Calculated properties

Task: estimate the r²SCAN+U result for NpV2O6 (C2/m).
Answer: volume 11.8 Å³/atom

Q: What does r2SCAN give for monoclinic La6Rh3Pt (P2_1/m)?
A: The volume is 28.9 Å³/atom.

In experiments on Y5Ga3 (P4/ncc), the volume is 25.85 Å³/atom (diffraction).
Q: What does r2SCAN give for Y5Ga3 (P63/mcm)?
A: The volume is 26.4 Å³/atom.

Task: estimate the PBEsol+D3 result for LiLaS2 (R-3m).
Answer: volume 21.8 Å³/atom

Task: estimate the r²SCAN+U+rVV10 result for K2AgCuBr5 (Cmc21).
Answer: volume 28.4 Å³/atom

Task: estimate the HSE06 result for orthorhombic TaW2MoP4 (Amm2).
Answer: volume 14.5 Å³/atom

Task: estimate the r2SCAN result for AuGe (P63/mmc).
Answer: volume 19.6 Å³/atom

Experimentally, Ba3AlAs3 (Cmce) has a volume of 32.33 Å³/atom (200 K, diffraction).
Task: estimate the r²SCAN+rVV10 result for orthorhombic Ba3AlAs3 (Cmce).
Answer: volume 32.4 Å³/atom

Q: What does r²SCAN+rVV10 give for PtV2Te6 (C2/m)?
A: The volume is 25.6 Å³/atom.

Task: estimate the r²SCAN+rVV10 result for trigonal MgV2Se4 (P-3m1).
Answer: volume 20.7 Å³/atom

Q: What does r2SCAN give for orthorhombic Cr3Ir13 (Amm2)?
A: The volume is 14.0 Å³/atom.

Q: What does r2SCAN give for GdSBr (P4/nmm)?
A: The volume is 23.9 Å³/atom.

Task: estimate the r2SCAN result for tetragonal Ca5AgGa2 (I4/mcm).
Answer: volume 29.4 Å³/atom

In the lab, C10H6O6 (C2/c) at ambient pressure shows a volume of 10.47 Å³/atom (296 K, diffraction).
Q: What does rVV10 give for monoclinic C10H6O6 (C2/c) (at 6 GPa)?
A: The volume is 8.1 Å³/atom.

Q: What does PET-OMAD-S (machine-learned potential) give for monoclinic Sn3TeSeI2 (Cm)?
A: The volume is 34.5 Å³/atom.

Q: What does r2SCAN give for Pt2As (P63/mmc)?
A: The volume is 17.1 Å³/atom.

Q: What does PBEsol give for InGa2Al2As5 (I-4m2) (+3% uniaxial strain along [110])?
A: The volume is 24.0 Å³/atom.

Q: What does r2SCAN give for triclinic K5SiN3 (P-1)?
A: The volume is 35.6 Å³/atom.

In experiments on CdTiO3 (Pna21), the volume is 11.03 Å³/atom (diffraction).
Q: What does HSE06 give for perovskite CdTiO3 (Pnma)?
A: The volume is 10.9 Å³/atom.

In the lab, TiS3 (P21/m) shows a volume of 18.12 Å³/atom (293 K, diffraction).
Q: What does PBE give for monoclinic TiS3 (P2_1/m)?
A: The volume is 20.8 Å³/atom.

Q: What does PBEsol give for orthorhombic CsHg2AlTe4 (I222)?
A: The volume is 37.4 Å³/atom.

Q: What does rVV10 give for tetragonal Fe2PtNiN (P4/mmm) (at 15 GPa)?
A: The volume is 10.9 Å³/atom.

Q: What does PET-OMat-S (machine-learned potential) give for monoclinic ordered Ga0.5Al0.5P0.25Sb0.75 (Cm)?
A: The volume is 27.5 Å³/atom.

Task: estimate the r2SCAN result for monoclinic HfZr2Ni2Pd2As4 (Pm).
Answer: volume 17.1 Å³/atom